Simulation summary

When monoclinic Ca5Rh2(001) (space group No. 15) (outermost layer Ca, subsurface Ca and CaRh and, on the other side, outermost layer Ca, subsurface CaRh) is calculated with r2SCAN, the mean E_surf is 0.75 J/m^2 and the half the trace of the mean surface stress tensor (tensile positive) is 0.9 N/m.
When monoclinic Sc8As4Se3(010) (space group No. 12) (outermost layer Sc4As2Se, subsurface Sc4As2Se2) is calculated with r2SCAN, the vacuum work function is 3.25 eV.
When La6As3Te2Se (space group C2/m) is calculated with r²SCAN+rVV10, the (ρλ)_max (worst transport axis) is 27.9 ×10⁻¹⁶ Ω m².
When trigonal Ce2O2S (space group No. 164) is calculated with PBEsol, the volume is 17.7 Å3/atom.
We ran r2SCAN on SnSbO2Br (space group Cmcm) and found that its energy above the convex hull is 81 meV/atom, its crystal binding energy relative to isolated atoms is 3.79 eV/atom, its density ρ is 6.07 g/cc and its energy of formation including the spin-orbit interaction is -1.208 eV/atom.
We ran r2SCAN on glassy W-Al-Ta (18 at.% Al and 7 at.% Ta, balance W) (remark: a learned potential made the glass; some cells are partly ordered; this method failed its lab check) and found that its total thermal conductivity k (100 K) is 1.87 W/(m·K), its total thermal conductivity k (150 K) is 2.66 W/(m·K), its total thermal conductivity k (200 K) is 3.42 W/(m·K), its total thermal conductivity k (250 K) is 4.18 W/(m·K), its total thermal conductivity k (400 K) is 6.44 W/(m·K) and its total thermal conductivity k (500 K) is 7.97 W/(m·K).
We ran HLE17 on monoclinic ordered CuAlSe0.5S1.5 (space group No. 5) and found that its harmonic mean of the directional hole effective masses is 1.017 m_e.
We ran r2SCAN on Na2BaSnBr6 (space group R3) (remark: doubtful) and found that its harmonic mean of the directional hole effective masses is 2.913 m_e.
When cubic GeV2N4 (space group No. 227) is calculated with PBEsol, the shear modulus G is 130 GPa and the elastic modulus is 337 GPa.
When orthorhombic Sr2Mn2O5(100) (space group No. 55) (outermost layer a half-occupied layer of O, subsurface O and SrO) is calculated with r²SCAN+U, the γ_surf is 1.36 J/m^2.
We ran r²SCAN+U on rhombohedral Na2LiVCl6 (space group No. 146) and found that its VB effective density of states at 300 K is 6.7e+20 per cm³, its spacing between the uppermost valence band and the next one of like spin is 0.01 eV and its separation of the valence-band edges of the two spin channels is 0.90 eV.
When inverse spinel NiAl2O4 (space group No. 74) is calculated with r²SCAN+U, the AFM–PM transition temperature TN is 19 K, the molecular-field ordering temperature is 33 K, the Weiss constant θ is -17 K, the magnon bandwidth is 17 meV and the speed of the fastest magnons is 4.0 km/s.
When Ba4BiAsO (space group I4mm) is calculated with r²SCAN+rVV10, the incompressibility is 37 GPa.
We ran PBEsol on tetragonal NbPdGa (space group No. 107) and found that its Debye temperature (elastic) is 377.1 K.
When cubic Co3CuN (space group No. 221) is calculated with PBEsol+DMFT, the largest lasting magnetic moment of any d shell in the paramagnetic regime is 0.869 Bohr magnetons, the max. d-shell μ_inst is 1.601 Bohr magnetons and the mass enhancement m*/m is 2.927.
We ran rev-vdW-DF2 on a sheet of orthorhombic ordered GeS0.5Se0.5 (space group No. 26) (2 layers thick) and found that its cleavage energy Ecl is 0.51 J/m^2.
When cubic SnS2 (space group No. 227) is calculated with HLE16 (remark: doubtful), the harmonic mean of the directional hole effective masses is 1.323 m_e.
When ZrTiSe2H2Br2 (space group R3m) (1 + 1 superlattice) is calculated with TM, the harmonic mean of the directional hole effective masses is 0.905 m_e.
When Ag4TiS4 (space group I-42m) is calculated with r2SCAN, the magnitude of the S quadrupole coupling constant is 2.46 MHz and the highest NQR transition frequency for S is 1.24 MHz.
When orthorhombic CoPd2Se2 (space group No. 72) (double counting: fixed, bands: pbesol, kelvin: 600) is calculated with PBEsol+DMFT at 600 K with a fixed double counting, the proportion of states on the magnetic ions at the poorer edge of the DMFT band gap, defined as 0 if the gap is absent or set by a broad band is 0.00 %.
When tetragonal TbVO4 (space group No. 141) is calculated with MS2, the incompressibility is 141 GPa. When it is measured, the bulk modulus is 122 GPa (zircon, powder, 300 K, high-pressure synchrotron XRD).
When Th4C3 (space group R-3m) is calculated with r²SCAN+D4 (remark: the magnetic order is undecided), the largest atomic magnetic moment is 0.09 Bohr magnetons, the saturation magnetization is 0.04 T and the magnitude of the spin polarisation of the Fermi-level density of states is 28 %.
When monoclinic YScO2Se (space group No. 11) is calculated with r2SCAN, the rms displacement of O along the a axis at 298 K is 0.091 angstrom, the RMS atomic displacement (O, b axis, 298 K) is 0.072 angstrom, the O c-axis RMS displacement at 298 K is 0.073 angstrom, the rms displacement of Se along the a axis at 298 K is 0.089 angstrom, the RMS atomic displacement (Se, b axis, 298 K) is 0.108 angstrom and the Se c-axis RMS displacement at 298 K is 0.092 angstrom.
When monoclinic Na2Cu2US4 (space group No. 12) is calculated with r2SCAN, the b-axis hole effective mass is 0.52 m_e.
We ran r2SCAN on cubic NbMnCo2 (space group No. 225) and found that its Nb 4d PDOS at EF (states/eV/Nb atom) is 0.96, its Mn 3d PDOS at EF (states/eV/Mn atom) is 0.15 and its Co 3d PDOS at EF (states/eV/Co atom) is 0.20.
When Y8AgGe3Te4 (space group R-3m) is calculated with r²SCAN+rVV10, the free-carrier plasma energy without interband screening is 2.08 eV, the lowest of the three principal unscreened plasma energies is 1.97 eV, the lowest plasmon frequency is 14.93 eV, the opaque-surface solar absorptance α_sol is 61 %, the daylight transmittance of a 10 nm film is 40 % and the width of the energy range where the principal components of Re ε differ in sign is 0.00 eV.
When hexagonal ZrRe2 (space group No. 194) is calculated with r2SCAN, the Zr 4d orbital occupancy per atom is 3.0, the EF-referenced center of mass of the occupied Zr 4d partial DOS is -2.51 eV, the Re 5d orbital occupancy per atom is 5.9 and the EF-referenced center of mass of the occupied Re 5d partial DOS is -3.16 eV.
When monoclinic Tl3SmHo2S6 (space group No. 12) is calculated with r²SCAN+rVV10, the Ho–S nearest-neighbor distance is 2.73 angstrom, the Sm–S nearest-neighbor distance is 2.79 angstrom and the Tl–S nearest-neighbor distance is 3.18 angstrom.
We ran r2SCAN on orthorhombic BaSr3O3 (space group No. 44) and found that its volume is 27.8 Å3/atom.
We ran HSEsol on cubic HfTi3CN3 (space group No. 221) and found that its electronic density of states near the Fermi level (within about 0.2 eV) is 0.260 states/eV per atom.
When SrGaTaO5 (space group C2/c) (at 600 K) is calculated with r2SCAN, the κL is 2.3 W/(m·K), the lattice thermal conductivity without isotope scattering is 2.3 W/(m·K), the lattice thermal conductivity including grain-boundary scattering (100 nm grains) is 2.0 W/(m·K), the lattice thermal diffusivity is 0.83 mm²/s, the isochoric heat capacity per unit volume is 2.81 MJ/(m³ K) and the heat-capacity-weighted anharmonic linewidth-to-frequency ratio in percent is 5.6.
We ran r2SCAN on VCrAlC (space group P-6m2) and found that its volume is 11.6 Å3/atom.